Task: estimate the hybrid DFT (HSE06) result for SrYCuSe3 (space group Pnma).
Answer: calculated band gap 1.93 eV

Task: estimate the hybrid DFT (HSE06) result for tetragonal La2YP3 (space group I4/mmm).
Answer: calculated band gap 0.00 eV

Task: estimate the hybrid DFT (HSE06) result for ilmenite-type magnesium metagermanate (space group R-3) (R-3 order with 25% unlike pairs).
Answer: calculated band gap 6.01 eV
When MgGeO3 (Pbca) is measured, the optical gap is 5.68 eV (polycrystal, 295 K, diffuse reflectance).

Q: What does hybrid DFT (HSE06) give for rhombohedral Ni3In2Sn (space group R32)?
A: The calculated band gap is 0.00 eV.

Q: What does HSEsol give for tetragonal carbon diselenide (CSe2) (space group P42/mnm) (+2.25% shear strain between [110] and [001])?
A: The calculated band gap is 3.21 eV.

Task: estimate the hybrid DFT (HSE06) result for C16H10FNOS (space group P-1).
Answer: calculated band gap 3.20 eV

Task: estimate the rev-vdW-DF2 result for monoclinic In5GaSe6 (space group Cm).
Answer: calculated band gap 0.17 eV

Q: What does hybrid DFT (HSE06) give for Ag8MnGa7O8S8 (space group P1)?
A: The calculated band gap is 0.84 eV.

Q: What does HSE06+D3 give for monoclinic sulphur (S) (space group P21/c) (at 1.5 GPa)?
A: The calculated band gap is 3.25 eV.
Experiment gives S (Fddd) at ambient pressure a band gap of 2.5 eV.

Q: What does TM give for La2SH4 (space group R-3m)?
A: The calculated band gap is 2.17 eV.

Q: What does hybrid DFT (HSE06) give for tetragonal MnPt2Al (space group P4/mmm) (remark: not the ground state)?
A: The calculated band gap is 0.00 eV.

Q: What does hybrid DFT (HSE06) give for K5NaF6 (space group C2/m)?
A: The calculated band gap is 8.22 eV.